DFT results

According to r2SCAN, SrAg2Ge2 (space group I4/mmm) has a mean atomic volume Vat (T = 300 K) of 21.88 A^3/atom, a mass density at 300 K of 6.81 g cm⁻³, a static bulk modulus B0 of 69 GPa, a bulk modulus (0 K) of 67 GPa, a bulk modulus (300 K) of 64 GPa and a Cp at 300 K of 126.0 J/(mol K). Measurements on SrAg2Ge2 (I4/mmm) find a volume of 21.49 Å³/atom (diffraction). At the r2SCAN+U level, johannsenite (CaMnSi2O6) shows a mean atomic volume Vat (T = 300 K) of 11.72 A^3/atom, a mass density at 300 K of 3.50 g cm⁻³, a static bulk modulus B0 of 101 GPa, a bulk modulus (0 K) of 96 GPa, a bulk modulus (300 K) of 93 GPa and a Cp at 300 K of 173 J/(mol K). Experiment gives CaMnSi2O6 (C2/c) a volume of 11.65 Å³/atom (diffraction), a density of 3.45 g/cm³ (johannsenite) and a bulk modulus of 97.3 GPa (single crystal, high-pressure single-crystal X-ray diffraction). At the r2SCAN level, CuGeSiP3 (space group Cm) shows a mean atomic volume Vat (T = 300 K) of 18.62 A^3/atom, a mass density at 300 K of 3.82 g cm⁻³, a static bulk modulus B0 of 97 GPa, a bulk modulus (0 K) of 95 GPa, a bulk modulus (300 K) of 94 GPa and a Cp at 300 K of 128.4 J/(mol K). According to r2SCAN, rhombohedral ZnAl4As4Se (space group R3m, no. 160) has a mean atomic volume Vat (T = 300 K) of 23.01 A^3/atom, a mass density at 300 K of 3.98 g cm⁻³, a static bulk modulus B0 of 73 GPa, a bulk modulus (0 K) of 72 GPa, a bulk modulus (300 K) of 72 GPa and a Cp at 300 K of 224 J/(mol K). According to r2SCAN, Ca2AlNbO6 (space group P21/c) has a mean atomic volume Vat (T = 300 K) of 11.20 A^3/atom, a mass density at 300 K of 4.39 g cm⁻³, a static bulk modulus B0 of 189 GPa, a bulk modulus (0 K) of 184 GPa, a bulk modulus (300 K) of 181 GPa and a Cp at 300 K of 192 J/(mol K). At the r2SCAN level, eta2-CuAl shows a mean atomic volume Vat (T = 300 K) of 13.88 A^3/atom, a mass density at 300 K of 5.41 g cm⁻³, a static bulk modulus B0 of 126 GPa, a bulk modulus (0 K) of 123 GPa, a bulk modulus (300 K) of 119 GPa and a Cp at 300 K of 46.6 J/(mol K). As measured, CuAl (C2/m) has a volume of 14.03 Å³/atom (diffraction), a density of 5.31 g/cm³ (η) and a heat capacity of 48.2 J/(mol K) (298 K). At the r2SCAN level, BeCN2 (space group I-42d) shows a mean atomic volume Vat (T = 300 K) of 9.56 A^3/atom, a mass density at 300 K of 2.13 g cm⁻³, a static bulk modulus B0 of 89 GPa, a bulk modulus (0 K) of 86 GPa, a bulk modulus (300 K) of 86 GPa and a Cp at 300 K of 55.2 J/(mol K). According to r2SCAN, rock-salt HfC (space group Fm-3m) has a mean atomic volume Vat (T = 300 K) of 12.59 A^3/atom, a mass density at 300 K of 12.56 g cm⁻³, a static bulk modulus B0 of 245 GPa, a bulk modulus (0 K) of 241 GPa, a bulk modulus (300 K) of 239 GPa and a Cp at 300 K of 38.2 J/(mol K). Experiment gives it a density of 12.7 g/cm³ (cubic), a bulk modulus of 241 GPa (298 K) and a heat capacity of 34.43 J/(mol K) (298 K). According to r2SCAN, orthorhombic Nb2B3 (space group Cmcm, no. 63) has a mean atomic volume Vat (T = 300 K) of 10.18 A^3/atom, a mass density at 300 K of 7.12 g cm⁻³, a static bulk modulus B0 of 286 GPa, a bulk modulus (0 K) of 279 GPa, a bulk modulus (300 K) of 276 GPa and a Cp at 300 K of 87.5 J/(mol K). At the r2SCAN+U level, MnScO3 (space group P63cm) shows a mean atomic volume Vat (T = 300 K) of 11.12 A^3/atom, a mass density at 300 K of 4.42 g cm⁻³, a static bulk modulus B0 of 186 GPa, a bulk modulus (0 K) of 181 GPa, a bulk modulus (300 K) of 179 GPa and a Cp at 300 K of 95.5 J/(mol K). As measured, it has a density of 4.48 g/cm³ (hexagonal, LuMnO3 type, X-ray). At the r2SCAN level, tetragonal LaRu2Ge2 (space group I4/mmm, no. 139) shows a mean atomic volume Vat (T = 300 K) of 18.97 A^3/atom, a mass density at 300 K of 8.51 g cm⁻³, a static bulk modulus B0 of 121 GPa, a bulk modulus (0 K) of 120 GPa, a bulk modulus (300 K) of 116 GPa and a Cp at 300 K of 120.0 J/(mol K). According to r2SCAN, hexagonal YInO3 (space group P63cm, no. 185) has a mean atomic volume Vat (T = 300 K) of 14.14 A^3/atom, a mass density at 300 K of 5.91 g cm⁻³, a static bulk modulus B0 of 158 GPa, a bulk modulus (0 K) of 155 GPa, a bulk modulus (300 K) of 153 GPa and a Cp at 300 K of 101.5 J/(mol K). Measurements on it find a volume of 13.86 Å³/atom (diffraction). At the r2SCAN level, tetragonal Ta (space group P-421m, no. 113) shows a mean atomic volume Vat (T = 300 K) of 18.53 A^3/atom, a mass density at 300 K of 16.22 g cm⁻³, a static bulk modulus B0 of 205 GPa, a bulk modulus (0 K) of 204 GPa, a bulk modulus (300 K) of 202 GPa and a Cp at 300 K of 24.8 J/(mol K). In the lab, it shows a volume of 18.41 Å³/atom (diffraction). In the lab, Ta (Im-3m) shows a density of 16.7 g/cm³. In the lab, Ta (bcc, Im-3m) shows a bulk modulus of 200 GPa and a heat capacity of 25.3 J/(mol K) (298 K). At the r2SCAN level, alumotantite (AlTaO4) shows a mean atomic volume Vat (T = 300 K) of 10.10 A^3/atom, a mass density at 300 K of 7.45 g cm⁻³, a static bulk modulus B0 of 262 GPa, a bulk modulus (0 K) of 256 GPa, a bulk modulus (300 K) of 255 GPa and a Cp at 300 K of 105.6 J/(mol K). When it is measured, the volume is 10.06 Å³/atom (diffraction) and the density is 7.47 g/cm³ (alumotantite). When AlTaO4 (C2/m) is measured, the heat capacity is 97.08 J/(mol K) (polycrystal, 273 K, DSC).